## alpha-zirconium in P63/mmc, hexagonal
r2SCAN meta-GGA results
intrinsic resistivity at 300 K: 41.6 micro-ohm cm
experiment: resistivity 40 μΩ cm (hexagonal, 273 K)

## 2H-silver, +3% [1-100] uniaxial strain
GGA-PBEsol results
a-axis lattice constant: 2.925 Å
cell parameter along the c axis: 4.657 Å
ρ: 10.63 g/cc
⟨d_NN⟩: 2.826 Å
minimum distance from Ag to its nearest neighbors: 2.826 Å
maximum distance from Ag to its first-shell neighbors: 2.925 Å
experiment: unstrained Ag (Fm-3m): density 10490 kg/m³ (>99% pure); unstrained Ag (P63/mmc): a = 2.93, c = 4.79 Å (diffraction)